## HfFe4Zn (F-43m)
DFT (r2SCAN) results
energy of formation: -0.06 eV/atom

## V2FeNi5 (Pbam)
DFT (r2SCAN) results
nearest neighbours (Ni–Ni): 2.48 Å
nearest neighbours (V–Fe): 2.49 Å
nearest neighbours (V–Ni): 2.49 Å

## ordered Mg0.5Zn0.5O (No. 187), under an applied pressure of 8 GPa
DFT-PBEsol results
calculated smallest direct gap: 2.111 eV
measured: Mg0.5Zn0.5O (alloy, P63mc): band gap 4.5 eV (film)

## W3MoS5Se3 (No. 156), -0.8% axial strain in the [11-20] direction
CHGNet 0.3.0+D3(BJ) (machine-learned potential) results
energy relative to the unstrained cell: 0.457 meV/atom
uniaxial stress, positive in tension: -1.011 GPa

## Na2LiBr3 (C2/m)
hybrid DFT (HSE06) results
calculated least direct gap: 5.66 eV
calculated band gap with spin-orbit coupling: 5.48 eV
calculated least direct gap with spin-orbit coupling: 5.48 eV

## Na2DyHoS4 (No. 10)
hybrid DFT (HSE06) results
remark: 4f levels left out
calculated band gap: 3.21 eV

## Ca2NiIrSn4 (No. 38)
DFT (r2SCAN) results
unscreened plasma energy of free electrons: 4.07 eV
least unscreened plasma energy over polarisations: 3.62 eV
lowest plasmon: 13.61 eV
sunlight absorbed by an opaque piece: 46 %
daylight through a 10 nm film: 29 %
width of hyperbolic range: 0.00 eV

## SrTbZn2Ga2 (No. 164)
PET-OMat-S (machine-learned potential) results
lowest optical phonon at the zone centre (negative if imaginary): 72.19 cm⁻¹